Computed values

When GeSiO4 (Cc) is calculated with HSE06, the calculated direct band gap is 6.534 eV.
When Hf2SnS5Te (P1) is calculated with r²SCAN+SOC, the calculated direct band gap is 0.950 eV.
When ordered ZnS0.75Te0.25 (P3m1) is calculated with B3PW91, the calculated direct band gap is 1.564 eV.
When In2GaN3 (P-3m1) (+1.5% axial strain along [0001] at fixed cross-section) is calculated with GW (G0W0 from HSE06), the calculated direct band gap is 1.509 eV.
We ran GW (G0W0 from PBE) on CdZn2O3 (I-4m2) and found that its calculated direct band gap is 0.899 eV.
When ordered Ga0.2Al0.8As0.2Sb0.8 (Imm2) is calculated with HSE06, the calculated direct band gap is 1.301 eV.
We ran r²SCANh on ordered AlP0.5As0.5 (P3m1) (+1.2% (0001) biaxial strain) and found that its calculated direct band gap is 2.789 eV, its ΔE vs. the undeformed cell is 3.567 meV atom⁻¹ and its mean in-plane normal stress in the tension-positive convention is 2.249 GPa.
When Ta2O5 (Pmmn) is calculated with BLYP, the calculated direct band gap is 3.085 eV. In experiments on Ta2O5 (Amm2), the band gap is 4.0 eV (powder, diffuse reflectance).
We ran evGW@r²SCAN on GaAl2Sb3 (Imm2) and found that its calculated direct band gap is 1.898 eV.
When CsKLi4AsP (Pmm2) is calculated with HSE06, the calculated direct band gap is 1.322 eV.
We ran HSE06 on Cs2AgTaSe4 (Fddd) and found that its calculated direct band gap is 3.098 eV.
We ran LDA on tellurium disulfide (C2) (under 1 GPa pressure) and found that its calculated direct band gap is 1.179 eV.
We ran PBEsol0 on alpha-cristobalite germanium dioxide (P4_12_12) and found that its calculated direct band gap is 6.133 eV. In the lab, GeO2 (rutile, P42/mnm) shows a band gap of 4.68 eV (10 K, optical absorption).
When GaTaO4 (F-43m) is calculated with PBEsol, the calculated direct band gap is 4.893 eV.
When Mg3CrO6 (R3) is calculated with OFR2, the calculated direct band gap is 0.945 eV.
When Al2B3N5 (R3m) (under 20 GPa pressure) is calculated with evGW0@PBEsol, the calculated direct band gap is 5.262 eV.
We ran r²SCANh on scandium(III) selenide (P-3m1) (at the lattice parameters of Sc2S3) and found that its calculated direct band gap is 2.530 eV. Experimentally, unstrained Sc2Se3 (Fddd) has a band gap of 2.13 eV.